Simulation summary

Na4PbSi2Te6 (C2) was studied in r2SCAN+rVV10 shifted to the HSE06 gap, where its calculated absorption edge offset above Eg equals 0.37 eV, its direct absorption edge (α = 10 μm⁻¹) equals 2.83 eV, its direct contribution to the absorption coefficient at 589 nm equals 0.00 per μm and its ideal PCE at 0.5 μm absorber thickness (direct transitions only) equals 11.1 %.
The N_O defect in alpha-Bi2O3 (crystallographic site 4e at (0.28, 0.2, 0.21), synthesis conditions most favoring the defect) was studied in r2SCAN with HSE06 band edges, where its E_form (EF at midgap) equals 2.64 eV.
Within PBEsol, Ir5Ni (P4/mmm) is found to have a DOS within ~0.2 eV of EF of 1.058 states/eV per atom.
CaAcAsH2 (Cmcm) was studied in r2SCAN, where its calculated smallest direct band-gap energy Eg,dir equals 1.02 eV and its calculated SOC-corrected band gap equals 0.72 eV.
Rb3Y3TiSe8 (R-3m) was studied in r2SCAN+rVV10, where its E_above_hull equals 45 meV per atom, its cohesive energy equals 4.65 eV atom⁻¹ and its mass per unit volume equals 4.34 g/cm3.
Cl4Cs2I2Pa (I4/mmm) was studied in r2SCAN+rVV10, where its magnitude of the I quadrupole coupling constant equals 124 MHz, its highest nuclear quadrupole resonance frequency of iodine equals 37.3 MHz, its electric field gradient Vzz at Cl equals 0.82 ×10²¹ V/m², its η of the EFG at Cl equals 0.05, its magnitude of the Cl quadrupole coupling constant equals 1.61 MHz and its highest nuclear quadrupole resonance frequency of chlorine equals 0.806 MHz.
Within r2SCAN, RuGa6 (Cmcm) is found to have an imaginary part of the interband dielectric function at 0.5 eV of 52, an imaginary part of the interband dielectric function at 0.75 eV of 49, an imaginary part of the interband dielectric function at 1 eV of 45, an imaginary part of the interband dielectric function at 1.25 eV of 39, an imaginary part of the interband dielectric function at 1.5 eV of 42 and an imaginary part of the interband dielectric function at 2 eV of 41.
Within r2SCAN, BeO (Fm-3m) is found to have a VRH Poisson's ratio of 0.252. Experimentally, BeO (P63mc) has a Poisson's ratio of 0.201 (isotropic average of measured elastic constants).
Ba2GeS5Y (Cmc21) was studied in r2SCAN+rVV10, where its ωp equals 2.35 eV, its rms electron group velocity at EF equals 12.1 ×10⁵ m/s, its figure of merit ρ0λ equals 107 ×10⁻¹⁶ Ω m², its minimum plasma energy ħω_p equals 0.10 eV, its ωp,max equals 4.07 eV and its figure of merit ρλ along the optimal transport axis equals 35.7 ×10⁻¹⁶ Ω m².
Within PBEsol, Ag3AlO6Sc2 (C2/m) is found to have an average volume per atom of 13 Å^3/atom.
SeV (Pnma) was studied in PBEsol, where its DOS within ~0.4 eV of EF equals 0.896 states/eV per atom.
Within PBE0, the Hf_Si-Si_N associate in β-N4Si3 is found to have a binding energy Eb (energy released on pairing) for Hf_Si⁰ + Si_N⁺¹ ⇌ (Hf_Si–Si_N)⁺¹ of -0.05 eV, a binding energy Eb (energy released on pairing) for Hf_Si⁰ + Si_N⁰ ⇌ (Hf_Si–Si_N)⁰ of 0.48 eV, a binding energy Eb (energy released on pairing) for Hf_Si⁰ + Si_N⁻¹ ⇌ (Hf_Si–Si_N)⁻¹ of -0.11 eV and a binding energy Eb (energy released on pairing) for Hf_Si⁻¹ + Si_N⁻¹ ⇌ (Hf_Si–Si_N)⁻² of -0.03 eV.